Calculated properties

Q: What does DFT (PBEsol) give for A-type lanthanum oxide?
A: The lattice constant a is 3.910 Å, the lattice constant c is 6.045 Å, the density is 6.760 g/cm³, the mean distance to the nearest neighbour is 2.421 Å, the shortest distance from La to its first shell of neighbours is 2.351 Å and the longest distance from La to its first shell of neighbours is 2.701 Å.
In the lab, La2O3 (P-3m1) shows a = 3.93, c = 6.12 Å (powder X-ray diffraction) and a density of 6.51 g/cm³ (hexagonal, X-ray).

Task: estimate the DFT (r2SCAN) result for Ta2CuAl5 (P4/mmm).
Answer: lattice constant a 3.804 Å, lattice constant c 8.547 Å, density 7.523 g/cm³ and mean distance to the nearest neighbour 2.690 Å

Task: estimate the DFT (PBE) result for Na2Li4CdCl8 (I4/mmm).
Answer: lattice constant a 7.656 Å and lattice constant c 10.81 Å

Task: estimate the rev-vdW-DF2 result for PbBi2Se4 (R-3m).
Answer: lattice constant a 4.219 Å, lattice constant c 39.59 Å, density 7.681 g/cm³, mean distance to the nearest neighbour 2.959 Å and mean spacing of the layers 13.20 Å
Experimentally, it has a = 4.16, c = 39.2 Å (electron diffraction).

Q: What does DFT (PBEsol) give for anti-rutile dititanium nitride (+3.6% biaxial strain in the (001) plane)?
A: The lattice constant a is 5.080 Å, the lattice constant c is 2.957 Å, the density is 4.776 g/cm³, the mean distance to the nearest neighbour is 2.064 Å, the shortest distance from Ti to its first shell of neighbours is 2.064 Å and the longest distance from Ti to its first shell of neighbours is 2.151 Å.
Experiment gives unstrained Ti2N (P42/mnm) a density of 4.913 g/cm³ (X-ray density). Experiment gives unstrained Ti2N (rutile, P42/mnm) a = 4.945, c = 3.034 Å.

Q: What does DFT (PBEsol) give for ZnTe (zinc telluride) (F-43m) (at 1.5 GPa)?
A: The lattice constant a is 6.013 Å, the density is 5.895 g/cm³, the mean distance to the nearest neighbour is 2.604 Å, the shortest distance from Zn to its first shell of neighbours is 2.604 Å, the longest distance from Zn to its first shell of neighbours is 2.604 Å and the change in volume is -2.703 %.
Experiment gives ZnTe (F-43m) at ambient pressure a = 6.104 Å (300 K). Experiment gives ZnTe (zincblende, F-43m) at ambient pressure a density of 5.65 g/cm³ (300 K).

Task: estimate the DFT (PBEsol) result for tetragonal lead titanate (at 5 GPa).
Answer: lattice constant a 3.872 Å, lattice constant c 3.979 Å, density 8.436 g/cm³, mean distance to the nearest neighbour 2.014 Å, shortest distance from Pb to its first shell of neighbours 2.550 Å and longest distance from Pb to its first shell of neighbours 2.752 Å
Experiment gives PbTiO3 (P4mm) at ambient pressure a density of 7.9 g/cm³ (single crystal). Experiment gives PbTiO3 (tetragonal perovskite, P4mm) at ambient pressure a = 3.904, c = 4.15 Å (298 K).

Task: estimate the DFT (PBEsol) result for a substitutional Ag impurity at the Cd site (next to 1 S and 3 Se) in Cd2Zn4S5Se (P3m1) (1 in 6).
Answer: lattice constant a 3.868 Å, lattice constant c 19.60 Å, mean distance from the doped site to its 4 nearest neighbours 2.509 Å and change in volume per atom -0.996 %

Q: What does DFT (PBEsol) give for HfSiS (P4/nmm)?
A: The lattice constant a is 3.501 Å, the lattice constant c is 7.910 Å, the density is 8.175 g/cm³, the mean distance to the nearest neighbour is 2.574 Å and the mean distance from Si to its 8 nearest neighbours is 2.620 Å.
Experiment gives it a = 3.52, c = 8 Å (tetragonal PbFCl type).

Task: estimate the DFT (PBEsol) result for zinc-blende ZnSe.
Answer: lattice constant a 5.641 Å, density 5.342 g/cm³ and mean distance to the nearest neighbour 2.443 Å
When ZnSe (F-43m) is measured, a = 5.65 Å (zinc blende) and the density is 5.266 g/cm³ (cubic, 300 K).

Q: What does DFT (PBEsol) give for anti-CdI2-type silver subfluoride?
A: The lattice constant a is 2.944 Å, the lattice constant c is 5.743 Å, the density is 9.041 g/cm³, the mean distance to the nearest neighbour is 2.454 Å, the shortest distance from F to its first shell of neighbours is 2.454 Å and the longest distance from F to its first shell of neighbours is 2.454 Å.
Experimentally, it has a = 2.996 Å (anti-CdI2 type) and a density of 8.57 g/cm³.

Task: estimate the DFT (PBEsol) result for B2 AgCd (at 1.5 GPa).
Answer: lattice constant a 3.291 Å, density 10.27 g/cm³, mean distance to the nearest neighbour 2.850 Å, shortest distance from Ag to its first shell of neighbours 2.850 Å, longest distance from Ag to its first shell of neighbours 2.850 Å and change in volume -1.474 %
In experiments on AgCd (B2 (CsCl type), Pm-3m) at ambient pressure, a = 3.325 Å.

Q: What does DFT (PBEsol) give for ordered ZnS0.5Te0.5 (P-4m2) (+1.5% biaxial strain in the (001) plane)?
A: The lattice constant a is 4.112 Å, the lattice constant c is 5.585 Å, the density is 5.107 g/cm³, the mean distance to the nearest neighbour is 2.438 Å, the shortest distance from Zn to its first shell of neighbours is 2.387 Å and the longest distance from Zn to its first shell of neighbours is 2.593 Å.

Q: What does DFT (r2SCAN) give for rock-salt LaP (Fm-3m)?
A: The lattice constant a is 6.071 Å, the density is 5.042 g/cm³ and the mean distance to the nearest neighbour is 3.036 Å.
Measurements on LaP (Fm-3m) find a = 6.035 Å (B1) and a density of 5.22 g/cm³.

Q: What does DFT (PBEsol) give for zinc-blende InP (F-43m)?
A: The lattice constant a is 5.881 Å, the density is 4.760 g/cm³, the mean distance to the nearest neighbour is 2.547 Å, the shortest distance from P to its first shell of neighbours is 2.547 Å and the longest distance from P to its first shell of neighbours is 2.547 Å.
Experiment gives InP (F-43m) a = 5.868 Å (zincblende, 77 K) and a density of 4.79 g/cm³ (300 K).

Q: What does DFT (PBEsol) give for Nb2WCN2 (P3m1)?
A: The lattice constant a is 2.923 Å, the lattice constant c is 8.567 Å, the density is 10.73 g/cm³ and the mean distance to the nearest neighbour is 2.188 Å.

Q: What does DFT (PBEsol) give for rock-salt scandium monosulfide?
A: The lattice constant a is 5.145 Å, the density is 3.756 g/cm³, the mean distance to the nearest neighbour is 2.572 Å, the shortest distance from S to its first shell of neighbours is 2.572 Å and the longest distance from S to its first shell of neighbours is 2.572 Å.
Measurements on it find a = 5.172 Å (300 K, powder X-ray diffraction) and a density of 3.66 g/cm³ (x-ray).

Q: What does DFT (PBEsol) give for body-centered tetragonal indium (at 4 GPa) (remark: doubtful: the k-mesh, or the interpolation on it, may be too coarse)?
A: The lattice constant a is 3.354 Å, the lattice constant c is 4.221 Å, the mean distance to the nearest neighbour is 3.175 Å, the shortest distance from In to its first shell of neighbours is 3.175 Å and the longest distance from In to its first shell of neighbours is 3.354 Å.
When In (A6, I4/mmm) at ambient pressure is measured, a = 3.25, c = 4.95 Å (body-centred tetragonal cell).

Q: What does DFT (PBEsol) give for ordered Sn0.125Ge0.75Si0.125 (R3m) (+2% biaxial strain in the (11-20) plane)?
A: The lattice constant a is 4.124 Å, the lattice constant c is 40.67 Å, the density is 4.919 g/cm³, the mean distance to the nearest neighbour is 2.485 Å, the shortest distance from Sn to its first shell of neighbours is 2.555 Å and the longest distance from Sn to its first shell of neighbours is 2.686 Å.

Task: estimate the DFT (r2SCAN) result for Ba2N (dibarium nitride) (R-3m) (+2.4% biaxial strain in the (0001) plane).
Answer: lattice constant a 4.109 Å, lattice constant c 22.81 Å, density 4.310 g/cm³, mean distance to the nearest neighbour 2.789 Å, shortest distance from N to its first shell of neighbours 2.789 Å and longest distance from N to its first shell of neighbours 2.789 Å
In experiments on unstrained Ba2N (R-3m), a = 4.029, c = 22.425 Å (293 K, diffraction).

Task: estimate the DFT (PBEsol) result for A15 Nb3Sb (at 3 GPa).
Answer: lattice constant a 5.210 Å, density 9.406 g/cm³, mean distance to the nearest neighbour 2.682 Å, shortest distance from Nb to its first shell of neighbours 2.605 Å, longest distance from Nb to its first shell of neighbours 3.190 Å and change in volume -1.539 %
Measurements on Nb3Sb (A15, Pm-3n) at ambient pressure find a = 5.262 Å. Measurements on Nb3Sb (β-W, Pm-3n) at ambient pressure find a density of 9.126 g/cm³.

Task: estimate the DFT (PBE) result for a substitutional vanadium impurity at the Ta site in Ta2NbGe6 (C222) (1 in 8).
Answer: lattice constant a 4.995 Å, lattice constant b 8.644 Å, lattice constant c 6.796 Å, mean distance from the doped site to its 10 nearest neighbours 2.769 Å and change in volume per atom -0.720 %

Task: estimate the DFT (LDA) result for MnFe2Ni3 (P4/mmm) (+0.8% biaxial strain in the (001) plane).
Answer: lattice constant a 2.411 Å, lattice constant c 10.57 Å, density 9.259 g/cm³, mean distance to the nearest neighbour 2.411 Å, shortest distance from Fe to its first shell of neighbours 2.411 Å and longest distance from Fe to its first shell of neighbours 2.471 Å

Q: What does DFT (PBEsol) give for ordered In0.5Al0.5N (R3m) (-1.5% biaxial strain in the (0001) plane)?
A: The lattice constant a is 3.251 Å, the lattice constant c is 16.54 Å, the density is 5.588 g/cm³, the mean distance to the nearest neighbour is 1.942 Å, the shortest distance from N to its first shell of neighbours is 1.859 Å and the longest distance from N to its first shell of neighbours is 2.169 Å.

Q: What does DFT (PBEsol) give for hawleyite (cadmium sulfide) (+2.4% uniaxial strain along [111])?
A: The lattice constant a is 5.851 Å, the density is 4.793 g/cm³, the mean distance to the nearest neighbour is 2.532 Å, the shortest distance from S to its first shell of neighbours is 2.532 Å, the longest distance from S to its first shell of neighbours is 2.541 Å and the mean transverse strain is -0.740 %.
In experiments on unstrained CdS (cubic, F-43m), a = 5.82 Å (X-ray diffraction) and the density is 4.82 g/cm³.

Task: estimate the DFT (PBEsol) result for ordered In0.5Al0.5P (P-4m2) (-1.6% uniaxial strain along [110]).
Answer: lattice constant a 3.987 Å, lattice constant c 5.699 Å, density 3.735 g/cm³, mean distance to the nearest neighbour 2.416 Å, shortest distance from P to its first shell of neighbours 2.380 Å and longest distance from P to its first shell of neighbours 2.525 Å

Q: What does DFT (PBEsol) give for a substitutional As impurity at the Si site in ordered Sn0.5Ge0.25Si0.25 (P-4m2) (1 in 8)?
A: The lattice constant a is 4.297 Å, the lattice constant c is 6.074 Å, the mean distance from the doped site to its 4 nearest neighbours is 2.705 Å and the change in volume per atom is 1.051 %.

Task: estimate the DFT (PBEsol) result for ordered Mg0.5Zn0.5O (P-6m2) (-2% uniaxial strain along [1-100]).
Answer: lattice constant a 3.431 Å, lattice constant c 4.294 Å, density 4.542 g/cm³, mean distance to the nearest neighbour 1.997 Å, shortest distance from Zn to its first shell of neighbours 1.998 Å and longest distance from Zn to its first shell of neighbours 2.147 Å

Q: What does DFT (PBEsol) give for ordered Ge0.5SiSn0.5C (P3m1)?
A: The lattice constant a is 3.487 Å and the lattice constant c is 8.747 Å.

Q: What does DFT (PBEsol) give for zinc-blende aluminum arsenide (F-43m) (-2% biaxial strain in the (111) plane)?
A: The lattice constant a is 5.627 Å, the density is 3.801 g/cm³, the mean distance to the nearest neighbour is 2.431 Å, the shortest distance from As to its first shell of neighbours is 2.431 Å, the longest distance from As to its first shell of neighbours is 2.455 Å and the strain normal to the (111) plane is 1.115 %.
Measurements on unstrained AlAs (F-43m) find a = 5.662 Å. Measurements on unstrained AlAs (cubic, F-43m) find a density of 3.76 g/cm³ (300 K).

Task: estimate the DFT (r2SCAN) result for a substitutional Sn impurity at the Si site in orthorhombic platinum silicide (25% Sn).
Answer: lattice constant a 5.898 Å, lattice constant b 3.651 Å, lattice constant c 6.075 Å, mean distance from the doped site to its 8 nearest neighbours 2.793 Å and change in volume per atom 8.437 %

Task: estimate the DFT (PBEsol) result for LiPF6 (R-3) (remark: doubtful).
Answer: lattice constant a 4.917 Å
Measurements on it find a = 4.932, c = 12.65 Å (rhombohedral, hexagonal axes).